Q: What does DFT-LDA give for NiAs-type PtSn (P63/mmc) (at 4 GPa)?
A: The average volume per atom is 19.1 Å3/atom.
As measured, PtSn (P63/mmc) at ambient pressure has a volume of 19.78 Å³/atom (diffraction).

Q: What does DFT-LDA give for BN (P-6m2)?
A: The average volume per atom is 8.5 Å3/atom.
Experimentally, BN (F-43m) has a volume of 5.91 Å³/atom (diffraction).

Task: estimate the DFT (PBEsol) result for hexagonal LiIO<sub>3</sub> (lithium iodate) (P6<sub>3</sub>).
Answer: average volume per atom 12.8 Å3/atom
Measurements on it find a volume of 13.44 Å³/atom (diffraction).

Task: estimate the DFT (PBE) result for tetragonal Pd<sub>9</sub>In (I4/mmm).
Answer: average volume per atom 16.4 Å3/atom

Task: estimate the DFT (PBE) result for hexagonal-diamond germanium (P6<sub>3</sub>/mmc) (pressurized to 3 GPa).
Answer: average volume per atom 22.9 Å3/atom
Experiment gives Ge (Fd-3m) at ambient pressure a volume of 22.63 Å³/atom (diffraction).

Task: estimate the DFT (r2SCAN) result for Cs2(N3)Cl (I4/mmm).
Answer: average volume per atom 27.6 Å3/atom

Q: What does DFT (r2SCAN) give for tetragonal Mn<sub>2</sub>Co<sub>4</sub>AlSi (P4/mmm)?
A: The average volume per atom is 11.1 Å3/atom.

Q: What does PET-OMAD-S (machine-learned potential) give for tetragonal NaZnSb (sodium zinc antimonide) (P4/nmm)?
A: The average volume per atom is 23.8 Å3/atom.
Experimentally, NaZnSb (P4/nmm) has a volume of 24.61 Å³/atom (diffraction).

Q: What does AM05 give for wurtzite gallium mononitride (pressurized to 3 GPa)?
A: The average volume per atom is 11.2 Å3/atom.
Experimentally, GaN (P63mc) at ambient pressure has a volume of 11.52 Å³/atom (diffraction).

Task: estimate the DFT (r2SCAN) result for tetragonal YSc<sub>4</sub>CO<sub>4</sub> (I4/m).
Answer: average volume per atom 12.0 Å3/atom

Q: What does DFT (r2SCAN) give for cubic VMnOsGe (F-43m)?
A: The average volume per atom is 13.7 Å3/atom.

Task: estimate the DFT (PBEsol) result for alpha-wolfram.
Answer: average volume per atom 15.7 Å3/atom
Experimentally, W (Im-3m) has a volume of 15.85 Å³/atom (diffraction).

Task: estimate the DFT (r2SCAN) result for cubic Li<sub>12</sub>Mg<sub>17</sub> (I-43m).
Answer: average volume per atom 20.7 Å3/atom

Task: estimate the r²SCAN+rVV10 result for orthorhombic GaTeF (Pnnm).
Answer: average volume per atom 22.9 Å3/atom

Task: estimate the r²SCAN+rVV10 result for PrRhSn (P-62m).
Answer: average volume per atom 22.3 Å3/atom

Q: What does DFT (r2SCAN) give for tetragonal SrPt<sub>2</sub>GeSi (I4mm)?
A: The average volume per atom is 19.3 Å3/atom.

Task: estimate the DFT (PBE) result for triclinic Cs<sub>3</sub>BO<sub>3</sub> (cesium orthoborate) (P-1) (spin-restricted).
Answer: average volume per atom 26.3 Å3/atom

Q: What does PET-OMat-S (machine-learned potential) give for monoclinic Sn<sub>2</sub>GeSi (Cm) (+0.8% axial strain in the [100] direction)?
A: The average volume per atom is 29.0 Å3/atom.

Task: estimate the PET-OMat-S (machine-learned potential) result for tetragonal IrCuAl<sub>2</sub> (P4/mmm).
Answer: average volume per atom 13.5 Å3/atom

Q: What does PET-OMat-S (machine-learned potential) give for gamma-TiCu?
A: The average volume per atom is 14.3 Å3/atom.
As measured, TiCu (P4/nmm) has a volume of 14.22 Å³/atom (diffraction).

Q: What does DFT (r2SCAN) give for rhombohedral SiClF<sub>3</sub> (silicon chloride trifluoride) (R3m)?
A: The average volume per atom is 21.6 Å3/atom.

Q: What does DFT (r2SCAN) give for LiY2CI2 (P-3m1)?
A: The average volume per atom is 23.6 Å3/atom.

Q: What does DFT (r2SCAN) give for cubic strontium difluoride?
A: The average volume per atom is 16.2 Å3/atom.
As measured, SrF2 (Fm-3m) has a volume of 15.54 Å³/atom (diffraction).

Q: What does DFT (r2SCAN) give for ThPtAu2 (Pmmn)?
A: The average volume per atom is 20.6 Å3/atom.

Q: What does DFT (r2SCAN) give for NbCo (Pm-3m)?
A: The average volume per atom is 14.6 Å3/atom.

Q: What does vdW-DF-cx give for trigonal TlTa<sub>2</sub>Se<sub>4</sub> (P3m1)?
A: The average volume per atom is 22.8 Å3/atom.

Q: What does DFT (PBE) give for hexagonal Cs<sub>4</sub>I<sub>2</sub>O<sub>9</sub> (P-6m2) (spin-restricted)?
A: The average volume per atom is 22.9 Å3/atom.

Q: What does DFT (PBEsol) give for cubic AuZn<sub>2</sub> (Fm-3m)?
A: The average volume per atom is 17.9 Å3/atom.

Task: estimate the DFT (PBEsol) result for zinc blende carborundum (pressurized to 4 GPa).
Answer: average volume per atom 10.2 Å3/atom
In experiments on SiC (F-43m) at ambient pressure, the volume is 10.35 Å³/atom (diffraction).

Task: estimate the DFT (r2SCAN) result for CsZn4As3 (P4/mmm).
Answer: average volume per atom 23.3 Å3/atom
In experiments on CsZn4As3 (P4/mmm), the volume is 23.08 Å³/atom (200 K, diffraction).

Task: estimate the DFT (r2SCAN) result for triclinic CsSbAsF<sub>7</sub> (P-1).
Answer: average volume per atom 18.6 Å3/atom

Task: estimate the MACE-MPA-0 (machine-learned potential) result for cubic MnGa<sub>4</sub> (Im-3m) (biaxial ε<sub>∥</sub> = +2.4%, (001) plane).
Answer: average volume per atom 18.4 Å3/atom